DFT results

| Compound | Space group | Functional | Remark | Result | measured |
|---|---|---|---|---|---|
| CmBr2 | P63/mmc | r2SCAN+rVV10 | - | ΔE_hull 0.0 meV/atom; cohesive energy Ec 4.20 eV atom⁻¹; density 7.42 g/cm^3; total moment μ_tot 0.00 μB per formula unit; formation energy per atom including spin-orbit coupling -1.810 eV atom⁻¹ | - |
| Li2HfBr6 | P-31m | r2SCAN+rVV10 | - | ΔE_hull 0.0 meV/atom; cohesive energy Ec 3.76 eV atom⁻¹; density 4.69 g/cm^3; formation energy per atom including spin-orbit coupling -1.670 eV atom⁻¹ | - |
| tetragonal Cu2FeGeS4 | I-42m, No. 121 | DFT-r2SCAN | - | ΔE_hull 0.0 meV/atom; cohesive energy Ec 3.99 eV atom⁻¹; density 4.33 g/cm^3 | density 4.25 g/cm³ (tetragonal, experimental density) |
| orthorhombic K2CuBr3 | Pnma, No. 62 | r2SCAN+rVV10 | - | ΔE_hull 3 meV/atom; cohesive energy Ec 3.17 eV atom⁻¹; density 3.65 g/cm^3 | - |
| tetragonal Rb2BaOsO4 | I-4, No. 82 | DFT-r2SCAN | - | ΔE_hull 34 meV/atom; cohesive energy Ec 4.64 eV atom⁻¹; density 6.15 g/cm^3; formation energy per atom including spin-orbit coupling -1.765 eV atom⁻¹ | - |
| tetragonal CdV2O4 | I41/a, No. 88 | r2SCAN+U | - | ΔE_hull 0.0 meV/atom; density 5.59 g/cm^3 | CdV2O4 (Fd-3m): density 5500 kg/m³ |
| triclinic MgCoCl4·8H2O | P-1, No. 2 | r2SCAN+U+rVV10 | - | ΔE_hull 0.0 meV/atom; density 2.00 g/cm^3 | - |
| C16H16ClNO3S | P21 | r2SCAN+rVV10 | - | ΔE_hull 238 meV/atom; cohesive energy Ec 4.87 eV atom⁻¹; density 1.48 g/cm^3 | - |
| Rb2LiCrO4 | Fddd | r2SCAN+U | - | ΔE_hull 78 meV/atom; density 3.46 g/cm^3 | - |
| monoclinic Mg2Zn2As3 | C2/m, No. 12 | DFT-r2SCAN | - | ΔE_hull 62 meV/atom; cohesive energy Ec 2.58 eV atom⁻¹; density 4.91 g/cm^3 | - |
| monoclinic Pb2MoO5 | C2/m, No. 12 | DFT-r2SCAN | - | ΔE_hull 0.0 meV/atom; cohesive energy Ec 4.98 eV atom⁻¹; density 7.01 g/cm^3; formation energy per atom including spin-orbit coupling -1.721 eV atom⁻¹ | density 7.1 g/cm³ (single crystal), formation enthalpy -1274 kJ/mol (298.15 K, solution calorimetry) |
| GeS | I4/m | r2SCAN+rVV10 | - | ΔE_hull 120 meV/atom; cohesive energy Ec 3.75 eV atom⁻¹; density 3.53 g/cm^3 | GeS (Pnma): cohesive energy 715 kJ/mol (heats of formation); GeS (amorphous): density 3.31 g/cm³ |
| AgSO4·H2O | P-1 | DFT-r2SCAN | - | ΔE_hull 0.0 meV/atom; cohesive energy Ec 3.78 eV atom⁻¹; density 3.65 g/cm^3 | - |
| monoclinic Mg2ZrO4 | C2/m, No. 12 | DFT-r2SCAN | - | ΔE_hull 97 meV/atom; cohesive energy Ec 6.13 eV atom⁻¹; density 3.75 g/cm^3 | - |
| triclinic Cu6MgOF11 | P1, No. 1 | r2SCAN+U | - | ΔE_hull 97 meV/atom; density 4.63 g/cm^3 | - |
| triclinic TlHg2InBr8 | P-1, No. 2 | r2SCAN+rVV10 | - | ΔE_hull 42 meV/atom; cohesive energy Ec 2.26 eV atom⁻¹; density 5.83 g/cm^3; formation energy per atom including spin-orbit coupling -0.713 eV atom⁻¹ | - |
| orthorhombic NiAlF5 | Immm, No. 71 | r2SCAN+U | - | ΔE_hull 67 meV/atom; density 3.78 g/cm^3 | - |
| tetragonal TlFe(AsO4)2 | I-4m2, No. 119 | r2SCAN+U | - | ΔE_hull 91 meV/atom; density 6.25 g/cm^3; formation energy per atom including spin-orbit coupling -1.279 eV atom⁻¹ | - |
| LaSmNBr3 | C2/m | r2SCAN+rVV10 | 4f levels left out | ΔE_hull 29 meV/atom; density 5.42 g/cm^3 | - |
| cubic Ba2FeScO6 | Fm-3m, No. 225 | r2SCAN+U | - | ΔE_hull 10 meV/atom; density 6.09 g/cm^3 | - |
| C36H26S4 | P-1 | r2SCAN+rVV10 | - | ΔE_hull 181 meV/atom; cohesive energy Ec 5.26 eV atom⁻¹; density 1.49 g/cm^3 | - |
| trigonal RbMgRuCl6 | P312, No. 149 | r2SCAN+rVV10 | - | ΔE_hull 44 meV/atom; cohesive energy Ec 3.53 eV atom⁻¹; density 2.82 g/cm^3 | - |
| orthorhombic ZrSnSe4 | Imm2, No. 44 | r2SCAN+rVV10 | - | ΔE_hull 58 meV/atom; cohesive energy Ec 4.32 eV atom⁻¹; density 5.49 g/cm^3; formation energy per atom including spin-orbit coupling -0.945 eV atom⁻¹ | - |
| C11H9N3O | P-1 | r2SCAN+rVV10 | - | ΔE_hull 221 meV/atom; cohesive energy Ec 5.20 eV atom⁻¹; density 1.51 g/cm^3 | - |
| hexagonal SrCuSb | P63/mmc, No. 194 | r2SCAN+rVV10 | - | ΔE_hull 0.0 meV/atom; cohesive energy Ec 3.79 eV atom⁻¹; density 5.88 g/cm^3; formation energy per atom including spin-orbit coupling -0.829 eV atom⁻¹ | - |
| tetragonal NdZnAsO | P4/nmm, No. 129 | DFT-r2SCAN | 4f levels left out | ΔE_hull 0.0 meV/atom; density 6.77 g/cm^3 | - |
| monoclinic ScAsO3 | C2/c, No. 15 | DFT-r2SCAN | - | ΔE_hull 34 meV/atom; cohesive energy Ec 5.61 eV atom⁻¹; density 4.08 g/cm^3 | - |
| LiBaNpO5 | C2/c | DFT-r2SCAN | - | ΔE_hull 49 meV/atom; cohesive energy Ec 5.59 eV atom⁻¹; density 5.95 g/cm^3; formation energy per atom including spin-orbit coupling -2.871 eV atom⁻¹ | - |
| trigonal PbZnCoF6 | P-31c, No. 163 | r2SCAN+U | - | ΔE_hull 19 meV/atom; density 5.66 g/cm^3; formation energy per atom including spin-orbit coupling -2.455 eV atom⁻¹ | - |
| C13H8BrClFNO | P-1 | r2SCAN+rVV10 | - | ΔE_hull 312 meV/atom; cohesive energy Ec 5.15 eV atom⁻¹; density 1.86 g/cm^3 | - |
| monoclinic Pb6SeS5 | C2/m, No. 12 | r2SCAN+rVV10 | - | ΔE_hull 3 meV/atom; cohesive energy Ec 3.73 eV atom⁻¹; density 7.69 g/cm^3; formation energy per atom including spin-orbit coupling -0.550 eV atom⁻¹ | - |
| Na3(NO3)(SO4)·H2O | P21/m | r2SCAN+rVV10 | - | ΔE_hull 4 meV/atom; cohesive energy Ec 4.08 eV atom⁻¹; density 2.28 g/cm^3 | density 2.2 g/cm³ (darapskite, monoclinic, single crystal) |